| Formula | Space group | Case | Method | Remark | Result | observed |
|---|---|---|---|---|---|---|
| Ba2Nb5O9 | P4/mmm | (001) surface, ending in Ba over O and, on the other side, ending in 2 O over Nb | r2SCAN meta-GGA | - | average surface energy 1.11 J m-2; mean direction-averaged surface stress (tensile positive) 2.2 N/m | - |
| orthorhombic LaPtGe$_2$ | No. 63 | - | r2SCAN meta-GGA | - | ω$_p$ 4.24 eV; root-mean-square Fermi velocity 6.59 ×10⁵ m/s; electrical resistivity times electron MFP 19.1 ×10⁻¹⁶ Ω m²; lowest free-carrier plasma energy 2.93 eV; highest plasma frequency ω$_p$ in any direction 5.01 eV; ρλ along the most favorable axis 14.4 ×10⁻¹⁶ Ω m² | - |
| hexagonal CoNb$_3$S$_6$ | No. 182 | (0001) surface plane, terminated by Co over 3 S and, on the other side, terminated by 3 S over 3 Nb | r2SCAN meta-GGA | - | average surface energy 0.64 J m-2; mean direction-averaged surface stress (tensile positive) -0.2 N/m | - |
| trigonal AgLi$_2$LaP$_2$ | No. 164 | -1.5% axial strain in the [0001] direction | r2SCAN meta-GGA | - | volume 18.1 Å3/atom | - |
| orthorhombic Mg$_2$ZnSeS$_2$ | No. 36 | v$_{S}$, under the most favorable growth conditions for the defect | r²SCAN with HSE06 band edges | - | formation energy ΔE$_f$ with the Fermi level at the center of the bandgap 2.32 eV | - |
| PdPt2Bi2 | R-3m | - | r2SCAN meta-GGA | - | V$_{zz}$ at the Pd nucleus -8.00 ×10²¹ V/m²; Pd-site field-gradient asymmetry parameter 0.00; magnitude of e²qQ/h at the Pd site 128 MHz; highest pure quadrupole resonance frequency of palladium 38.3 MHz; V$_{zz}$ at the Bi nucleus 14.7 ×10²¹ V/m²; Bi-site field-gradient asymmetry parameter 0.00 | - |
| monoclinic Hf$_3$Pt$_2$Al$_4$ | No. 12 | - | r2SCAN meta-GGA | - | ε″ (interband, 0.5 eV) 55; ε″ (interband, 0.75 eV) 45; ε″ (interband, 1 eV) 29; ε″ (interband, 1.25 eV) 26; ε″ (interband, 1.5 eV) 23; ε″ (interband, 2 eV) 19 | - |
| tetragonal La$_4$Bi$_2$O | No. 139 | - | r²SCAN+rVV10 | - | spectral reflectance R(λ) at 450 nm 33 %; spectral reflectance R(λ) at 550 nm 36 %; spectral reflectance R(λ) at 633 nm 36 %; spectral reflectance R(λ) at 650 nm 36 % | - |
| monoclinic Hf$_2$Nb$_3$Si$_4$ | No. 14 | - | r2SCAN meta-GGA | - | elastic stiffness constant C$_{11}$ 329 GPa; elastic stiffness constant C$_{12}$ 127 GPa; elastic stiffness constant C$_{13}$ 96.3 GPa; elastic stiffness constant C$_{22}$ 336 GPa; elastic stiffness constant C$_{23}$ 93.4 GPa; elastic stiffness constant C$_{33}$ 356 GPa | - |
| gamma-Si3N4 | Fd-3m | +1.6% uniaxial strain along [001] | DFT-LDA | - | elastic strain energy 2.718 meV atom⁻¹; σ (uniaxial, tension positive) 7.103 GPa | - |
| orthorhombic KO$_2$ (potassium dioxide) | No. 71 | - | HSE06+D3 | - | volume 16.7 Å3/atom | KO2 (I4/mmm): volume = 18.16 Å³/atom (diffraction) |
| monoclinic BiAlSe | No. 11 | at 600 kelvin | r²SCAN+rVV10 | - | frequency below which phonons contribute 50% of κ$_L$ 31 1/cm; frequency below which phonons contribute 90% of κ$_L$ 145 1/cm | - |
| tetragonal Y$_3$CrPd$_{12}$ | No. 123 | - | r2SCAN meta-GGA | - | E$_{form}$ -0.69 eV/atom | - |
| CaAlGaPo4 | I222 | - | r2SCAN meta-GGA | - | lowest optical phonon frequency at Γ (imaginary shown as negative) 35.77 1/cm | - |
| MnNbSe4 | P2/m | - | r²SCAN+rVV10 | - | bulk modulus K 35 GPa | - |
| tetragonal Hf$_2$MnIn | No. 123 | (103) surface plane | r2SCAN meta-GGA | perhaps lowered by a distortion | γ$_{surf}$ 1.55 J m-2 | - |
| β-Ca2SiO4 | P21/c | - | r2SCAN meta-GGA | - | volume 12.3 Å3/atom | volume = 12.38 Å³/atom (diffraction) |
| monoclinic In$_8$SeS$_5$Cl$_6$ | No. 8 | - | an optimally tuned hybrid with spin-orbit coupling | - | computed VBM–CBM gap 2.03 eV | - |
| α-lanthanum disulfide | No. 14 | - | r2SCAN meta-GGA | - | phonon frequency ω of the mode with the highest Raman intensity 421 1/cm; area fraction of the most intense Raman line in per cent 47; scattering efficiency of the strongest Raman line 9200 ×10⁻⁹ per cm per sr; Raman scattering efficiency integrated over the whole spectrum 19000 ×10⁻⁹ per cm per sr; mean ε$_∞$ 7.59 | - |
| hexagonal Zr$_5$CoSn$_3$ | No. 193 | - | r2SCAN meta-GGA | - | mean Zr Bader volume 16.6 Å³; mean Co Bader volume 19.0 Å³; mean Sn Bader volume 29.3 Å³ | - |
| Sr3Pt2Sn7 | Cmmm | 119Sn Mössbauer spectrum | r2SCAN meta-GGA | - | site-averaged isomer shift δ$_{IS}$ (CaSnO$_3$ or SnO$_2$ reference) 2.20 mm/s | - |
| monoclinic Al$_2$NiAg$_3$ | No. 12 | - | r2SCAN meta-GGA | - | volume 15.4 Å3/atom | - |
| monoclinic Ca$_3$Mg$_2$Al | No. 10 | v$_{Mg}^{×}$ (next to 8 Ca and 6 Mg), 48-atom host supercell, chemical potentials taken from the elemental phases | PET-OMat-S (machine-learned potential) | - | energy of formation 0.75 eV | - |
| monoclinic HfTa$_2$Se$_6$ | No. 12 | - | r²SCAN+rVV10 | - | density of states at the Fermi energy 0.51 per eV per atom | - |
| Y4MnGe8 | Pmm2 | - | r2SCAN meta-GGA | - | E$_{form}$ -0.62 eV/atom | - |
| Cu2O | Pn-3m | Mg on Cu's site next to a vacancy of O | r2SCAN meta-GGA | Mg_Cu–v_O(+1) has rearranged away from the named sites; Mg_Cu–v_O(0) has rearranged away from the named sites | transition level ε(+/0) measured from the VBM 0.63 eV | - |
| monoclinic Ag$_5$InF$_8$ | No. 12 | (001) surface plane, terminated by a half layer of Ag over F, from the bulk band edges | r2SCAN meta-GGA | - | E$_{vac}$ − E$_{CBM}$ 5.56 eV | - |
| TaNiRhPt | I-4m2 | - | r2SCAN meta-GGA | - | shortest Ni–Rh distance 2.71 angstrom; shortest Ta–Pt distance 2.71 angstrom; shortest Ta–Rh distance 2.71 angstrom | - |
| monoclinic Pt$_2$AuS$_4$ | No. 10 | - | r2SCAN meta-GGA | without LO-TO splitting | ω$_{max}$(Γ) 388 1/cm | - |
| cubic ordered PbSe$_{0.75}$S$_{0.25}$ | No. 221 | - | r²SCAN+rVV10 | - | E$_{form}$ -0.66 eV/atom | - |
| triclinic LiHgZn$_2$BS$_5$ | No. 1 | - | r²SCAN+rVV10 | - | volume 18.4 Å3/atom | - |
| rhombohedral InGeTe$_3$ | No. 148 | light: 638, lifetime: 1, gap: HSE06, bands: semilocal | HSE06, with r²SCAN's spin-orbit correction | - | computed band-gap energy (E$_g$) in the PV cell 0.99 eV | - |